Computed values

Gd4 Po3 S4 (#12); r2SCAN+rVV10; band centre from the valence band top (filled shells, S 3p): -2.62 eV
Bi1 Pd1 S1 (#198); r²SCAN; colour CIELAB (L*): 74; colour CIELAB (a*): 0.00; colour CIELAB (b*): 4; colour CIELAB (C*): 4
Mg1 O5 Ti2 (#63), 600 K; r²SCAN; median free path (heat carriers): 2.2 nm; median speed (heat carriers): 3.3 km/s; median lifetime (heat carriers): 0.62 ps
Ca1 La2 Te4 (#122); r2SCAN+rVV10; field gradient Vzz (Ca): 1.65 ×10²¹ V/m²; field gradient's asymmetry (Ca): 0.00; quadrupole coupling size (Ca): 1.62 MHz; highest NQR line (Ca): 0.348 MHz; field gradient Vzz (La): 5.36 ×10²¹ V/m²; field gradient's asymmetry (La): 0.14
Al1 Mn4 V3 (#47); r2SCAN+rVV10; formation energy: -0.29 eV per atom
B2 FeSi, biaxially strained by +1.5% in the (111) plane; r²SCAN; lattice constant a: 2.742 Å; density: 6.763 g/cm³; mean distance to the nearest neighbour: 2.330 Å; shortest distance from Fe to its first shell of neighbours: 2.330 Å; longest distance from Fe to its first shell of neighbours: 2.389 Å; strain normal to the (111) plane: -1.299 % [measured: FeSi (Pm-3m): a = 2.77 Å (film, X-ray diffraction); unstrained FeSi (cubic, P213): density = 6.1 g/cm³ (298 K)]
Al2 Sn1 Te1 (#122); DFT-LDA (remark: without LO-TO splitting); highest zone-center phonon frequency: 343 cm⁻¹
zincospiroffite (Zn2Te3O8), (201) face, terminated by Te over O, O, 2 O and Zn; r²SCAN; surface energy: 0.40 J/m²
Co4 Cu4 Mn1 Ni1 Pt2 (#139); MACE-MPA-0 (machine-learned potential); bulk modulus: 165 GPa
27R-SiC, ε_[1-100] = -3%, uniaxial; r2SCAN0; calculated band gap: 3.52 eV [measured: unstrained SiC (3C): band gap = 2.3 eV (indirect; same value listed for 0 K and room temperature)]
V2ZnC MAX phase; r²SCAN; shear modulus: 110 GPa; Young's modulus: 273 GPa; Poisson ratio: 0.24; density: 6.31 g/cm³; hydrostatic bulk modulus: 175 GPa; universal anisotropy index: 0.02
O4 V1 Y1 (#125); r²SCAN; electron mass (in the ab plane): 1.7 m_e; electron mass (along c): 1.2 m_e
Al1 Cu1 Pt1 Zn1 (#216); r²SCAN; elastic constant (C11): 178 GPa; elastic constant (C12): 164 GPa; elastic constant (C44): 91.1 GPa
ErRhGe (Pnma); r²SCAN; electrons per atom (filled shells, Ge 4p): 2.9; band centre from the Fermi level (filled shells, Ge 4p): -3.25 eV
Bi2CoO5 (C2/c); HSE; sizes of the largest moments within atomic spheres (Co): 2.85 μB; sizes of the largest moments within atomic spheres (O): 0.15 μB
Co9 Nb2 V1 (#123); r²SCAN; interband ε2 (3 eV): 30; interband ε2 (5 eV): 7.6
Bi1 O9 V3 (#20); r²SCAN; energy above hull: 45 meV/atom; cohesive energy: 5.49 eV/atom; density: 4.22 g/cm³; formation energy with spin-orbit coupling: -2.222 eV/atom
xenotime-type ScAsO4 (100), terminated by O over ScAsO2, from the bulk band edges; HSE; surface electron affinity: 3.25 eV
Co1 Ga1 Li1 V1 (#216); r2SCAN+SOC; r2SCAN gap with the coupling: 0.73 eV
Au2 Cr1 Pd9 (#139), I4/mmm site ordering, fraction of unlike pairs = 67%; PBEsol+DMFT; largest lasting moment of a d shell in the paramagnet: 4.368 μB; largest instantaneous moment of a d shell: 4.447 μB
Ba3ZrNb4O15 (P4bm); r²SCAN; calculated band gap: 2.67 eV
thenardite-type Cd2SiO4; B3LYP; formation energy: -2.00 eV per atom
Ba2 S2 Te2 Zr1 (#139); PET-OMat-S (machine-learned potential); bulk modulus: 43 GPa
Na6FeS4 (P63mc); r2SCAN shifted to the HSE06 gap; refractive index at 589 nm (across c): 1.95; refractive index at 589 nm (along c): 1.93